First-principles data

Compound & Symmetry & Case & Theory & Remark & Result & experiment \\
\hline
CaYGa$_{6}$ & #25 & - & r2SCAN & - & reflectance (450 nm) 65 %; reflectance (550 nm) 65 %; reflectance (633 nm) 68 %; reflectance (650 nm) 68 % & - \\
CaPd$_{2}$GeSi & #107 & - & HSE06 & - & calculated band gap 0.00 eV & - \\
ZnNiGaO$_{4}$ & #15 & - & r²SCAN+U & - & mean spins with what they induce (Ni) 1 μB & - \\
ordered SnSe$_{0.5}$S$_{0.5}$ & #11 & - & r²SCAN+rVV10 & - & elastic constant (C44) 21.8 GPa; elastic constant (C55) 22.4 GPa; elastic constant (C66) 36.8 GPa; elastic constant (C15) 1.6 GPa; elastic constant (C25) 0.7 GPa; elastic constant (C35) 0.8 GPa & - \\
HfIr$_{3}$(110) on a MnIr(112) substrate & - & - & r²SCAN+rVV10 & - & work of separation 6.48 J/m²; shortest distance across 2.64 Å; contact potential 0.51 eV & - \\
LaCrTaO6 & P-31c & - & r²SCAN+U & - & other spins edge below the valence band top 0.81 eV; other spins edge above the conduction band bottom 1.69 eV & - \\
Sr$_{2}$Rh$_{3}$Zn & #166 & - & r2SCAN & - & electrons per atom (filled shells, Rh 4d) 8.7; band centre from the Fermi level (filled shells, Rh 4d) -1.73 eV; electrons per atom (filled shells, Zn 3d) 10; band centre from the Fermi level (filled shells, Zn 3d) -7.05 eV & - \\
ScPd$_{5}$Ga & #123 & - & r2SCAN & - & absorption of a small sphere in water (400 to 700 nm) 11 μm²/μm³; absorption of a small sphere in water (700 to 1350 nm) 5.8 μm²/μm³ & - \\
Mg6Ir2O9 & P-31m & - & r2SCAN & - & formation energy -2.19 eV per atom & - \\
Rb$_{2}$AcUS$_{4}$ & #10 & - & r²SCAN+rVV10 & - & energy above hull 13 meV/atom; cohesive energy 4.93 eV/atom; density 5.18 g/cm³; formation energy with spin-orbit coupling -1.936 eV/atom & - \\
AuInSnSe$_{3}$ & #63 & - & r²SCAN with spin–orbit coupling & The undoped crystal's own electrons and holes change the coefficient by 10 μV/K or more up to 10¹⁹ per cm³ at 600 K and up to 10¹⁹ at 900 K, and the second set's often at heavier doping and lower temperature too. Those values hang on the gap, and on giving electrons and holes the same relaxation time. r2SCAN usually makes a gap too narrow. HSE06 gives these bands a gap of 0.63 eV & undoped Seebeck coefficient with scattering by density of states (300 K) 96 μV/K; undoped Seebeck coefficient with scattering by density of states (600 K) 86 μV/K; undoped Seebeck coefficient with scattering by density of states (900 K) 97 μV/K & - \\
rock-salt LaO & Fm-3m & - & r2SCAN & metallic, and in good metals electrons carry most of the heat & electronic thermal conductivity by Wiedemann Franz at 300 K (PBEsol) 48 W/(m K); bulk over shear modulus 2.05; longitudinal sound speed 5.43 km/s; transverse sound speed 2.96 km/s; mean sound speed 3.30 km/s; Debye temperature 381 K; minimum lattice thermal conductivity 0.95 W/(m K) & Debye temperature 305 K (polycrystal, calorimetric, normal-state heat capacity) \\
Ga5InN6 & Pmm2 & - & DSH & - & calculated band gap 2.48 eV & - \\
K$_{2}$AlInO$_{4}$ & #10 & - & r2SCAN & - & density 4.578 g/cm³; mean distance to the nearest neighbour 2.182 Å; lattice constant a 5.438 Å; lattice constant b 3.131 Å; lattice constant c 6.309 Å; β of the conventional cell 106.5 ° & - \\
ordered Mg$_{0.125}$Zn$_{0.875}$O & #156 & (21$\bar{3}$0) facet, terminated by ZnO (out of MgZnO$_{2}$), with a half layer of Zn$_{2}$O$_{2}$, a half layer of Zn$_{2}$O$_{2}$, a half layer of Zn$_{2}$O$_{2}$ and MgZnO$_{2}$ beneath, from the bulk band edges & HSE06 & - & surface ionization energy 7.05 eV & - \\
Cu5PuBr12 & C2/m & - & r²SCAN+rVV10 & - & site moments (Pu) 4.59 μB & - \\
TiTcO$_{4}$ & #30 & - & r2SCAN & - & density 5.48 g/cm³; energy above competing phases 20 meV/atom; cohesive energy 6.19 eV/atom & - \\
Ca$_{2}$NiGa$_{3}$ & #8 & - & r2SCAN & - & formation energy -0.51 eV per atom & - \\
W2Mo & C2/m & Ta substituting for W (next to 6 Mo and 2 W), 1 in 16 & vdW-DF-C09 & doubtful: it includes the strain energy of another functional's geometry & substitution energy -0.55 eV & - \\
Rb$_{2}$Zn$_{2}$SnTe$_{4}$ & #12 & - & r²SCAN+rVV10 & - & formation energy -0.74 eV per atom & - \\
Y$_{2}$Bi$_{4}$O$_{8}$Te & #123 & - & r²SCAN+rVV10, harmonic & - & lowest optical phonon at Γ (negative if imaginary) by r2SCAN 55 cm⁻¹; highest phonon at Γ without the LO shift by r2SCAN 568 cm⁻¹; lowest phonon among the waves that double the cell (negative if imaginary) by r2SCAN 19 cm⁻¹; most imaginary phonon (negative, or 0 if there is none) by r2SCAN 0 cm⁻¹; top of the phonon spectrum by r2SCAN 568 cm⁻¹; mean phonon frequency by r2SCAN 263 cm⁻¹ & - \\
Ca$_{2}$Ir$_{4}$ZnAs$_{3}$ & #115 & - & r2SCAN & - & plasma frequency 3.34 eV; rms Fermi velocity 4.02 ×10⁵ m/s; resistivity times mean free path 20.6 ×10⁻¹⁶ Ω m²; lowest plasma frequency 2.72 eV; highest plasma frequency 3.61 eV; resistivity times mean free path along best axis 18.0 ×10⁻¹⁶ Ω m² & - \\
Sc2PdSi2 & P4/mbm & - & PBEsol & - & lowest optical phonon at the zone centre (negative if imaginary) 93.90 cm⁻¹; resistivity from phonons at 300 K (in the basal plane) 54.93 μΩ cm; resistivity from phonons at 300 K (along c) 29.81 μΩ cm; electron-phonon coupling constant λ 0.308; electrons' mean free path at 300 K 5.373 nm & - \\
Sc$_{2}$MnGa$_{8}$ & #123 & - & r2SCAN & - & electrons per atom (filled shells, Ga 4p) 2.1; band centre from the Fermi level (filled shells, Ga 4p) -3.85 eV & - \\